| compound | symmetry | system | functional | remark | result | measured |
|---|---|---|---|---|---|---|
| hexagonal NaAuSb | No. 186 | - | r2SCAN meta-GGA | - | density 8.28 g/cm³; cohesive energy 2.71 eV/atom; states at Fermi level 0.64 per eV per atom | - |
| orthorhombic ordered Ge0.5Si0.5O2 | No. 65 | -0.75% uniaxial strain along [100] | PBE0@PBE | - | calculated smallest direct gap 5.848 eV | - |
| monoclinic ScCrF5 | No. 15 | - | r2SCAN meta-GGA | the magnetic order is undecided | net magnetic moment 0.57 μB/atom | - |
| half-Heusler CrNiAs | - | - | r2SCAN meta-GGA | - | density 7.02 g/cm³; energy above competing phases 157 meV/atom; cohesive energy 3.85 eV/atom; states at Fermi level 0.67 per eV per atom | - |
| PdSe2 | Pnnm | - | linear response in PBEsol | - | electron-phonon coupling λ 0.84 | - |
| tetragonal CaPd2Ge2 | No. 129 | - | r2SCAN meta-GGA | - | density 7.04 g/cm³; energy above competing phases 32 meV/atom; cohesive energy 4.31 eV/atom; states at Fermi level 0.45 per eV per atom | - |
| trigonal ThSiCl | No. 164 | - | optB86b-vdW | - | density 6.62 g/cm³; states at Fermi level 0.293 per eV per atom | - |
| rhombohedral Bi2MgTe4 | No. 166 | - | HSE06 with spin-orbit coupling | - | calculated band gap 0.12 eV | - |
| orthorhombic BaCuScTe3 | No. 63 | - | r²SCAN+rVV10 | - | net magnetic moment 0.00 μB/atom | - |
| rhombohedral Sc2Mn3Fe | No. 166 | - | r2SCAN meta-GGA | - | density 5.22 g/cm³; energy above competing phases 77 meV/atom; cohesive energy 3.80 eV/atom; states at Fermi level 0.84 per eV per atom | - |
| tetragonal Sc2Au2Sn | No. 127 | (210) surface plane | r2SCAN meta-GGA | - | surface energy 1.23 J/m2 | - |
| rutile-type silicon dioxide | - | - | HSE06@PBE | - | calculated band gap 7.52 eV | optical gap = 8.75 eV (single crystal, 290 K, optical absorption threshold) |
| trigonal Au3Ag4In5 | No. 156 | - | optB88-vdW | - | density of states within about 0.4 eV of the Fermi level 0.334 states/eV per atom | - |
| α-Ti | P63/mmc | -2.4% biaxial strain in the (0001) plane | MEAM (force field) | - | lowest optical phonon at the zone centre (negative if imaginary) 163.4 cm⁻¹ | - |
| tetragonal copper(II) selenate | No. 85 | - | constrained RPA (on PBEsol's bands without spin) | - | repulsion U in the frontier d bands by constrained RPA 3.3 eV; ratio U/W of the frontier d bands by constrained RPA 4.73; ratio of the cost of moving an electron between two ions to its orbitals' spread by hopping 5.76 | - |
| body-centered cubic vanadium metal | - | +1.5% biaxial strain in the (110) plane, other dimensions held | DFT (PBE) | - | density of states within about 0.2 eV of the Fermi level 1.855 states/eV per atom; mean Fermi velocity 3.762 10⁵ m/s; Drude plasma energy (mean over directions) 7.828 eV; resistivity times mean free path, ρλ (mean over directions) 3.593 10⁻¹⁶ Ω m²; energy relative to the unstrained cell 7.157 meV/atom; mean in-plane stress, positive in tension 5.458 GPa | unstrained V (Im-3m): plasma energy = 4.9 eV (295 K, Drude fit) |
| BaSiO2S | P4/mmm | - | MACE-MPA-0 (machine-learned potential) | - | lowest optical phonon at the zone centre (negative if imaginary) -502.8 cm⁻¹ | - |
| monoclinic Rb2Hg3Se4 | No. 8 | - | r²SCAN+rVV10 | - | formation energy -0.69 eV/atom | - |
| orthorhombic CaGe | No. 63 | - | DFT (PBEsol) | - | phonon-limited resistivity at 300 K 33.5 μΩ cm | - |
| L12 Ni3Ge | - | at 12 GPa | DFT (PBEsol) | without LO-TO splitting | highest zone-center phonon frequency 332 cm-1 | - |
| monoclinic CdSnI3Br | No. 8 | - | PBE0@PBE | - | calculated smallest direct gap 3.617 eV | - |
| orthorhombic TbRhSn2 | No. 63 | - | DFT (PBE) | - | volume 22.2 Å³/atom | - |
| Ge2As2Se3S2 | P-3m1 | - | vdW-DF-cx | - | density 5.16 g/cm³ | - |
| hexagonal OsIrZn2 | No. 194 | - | r2SCAN meta-GGA | - | formation energy 0.02 eV/atom | - |
| hexagonal Hf5Si3C | No. 193 | - | r2SCAN meta-GGA | - | volume 16.5 Å³/atom | - |
| cubic BaMnH3 | No. 221 | - | r2SCAN meta-GGA | - | volume 13.2 Å³/atom | - |
| MnScTiO4 | C2/m | - | r²SCAN+U+rVV10 | - | density 4.23 g/cm³ | - |
| monoclinic GaAl2P2As | No. 8 | - | PBEsol+D3 | doubtful: it includes the strain energy of another functional's geometry | formation energy -0.47 eV/atom | - |
| 3C-carborundum | No. 216 | -1% uniaxial strain along [110] | GFN1-xTB (tight binding) | - | hole mass (harmonic mean over directions) 0.726 m_e; energy relative to the unstrained cell 1.244 meV/atom; uniaxial stress, positive in tension -3.564 GPa | unstrained SiC (3C, F-43m): hole mass = 0.45 m_e |
| monoclinic Y2C2IBr | No. 8 | 2D form, 2 layers | PBE+D3(BJ) | doubtful | cleavage energy 0.25 J/m2 | - |
| cubic NaPd3H | No. 221 | - | DFT (PBE) | - | volume 13.5 Å³/atom | - |
| Sr2TiGeO6 | P4/mmm | - | r2SCAN meta-GGA | - | net magnetic moment 0.00 μB/atom | - |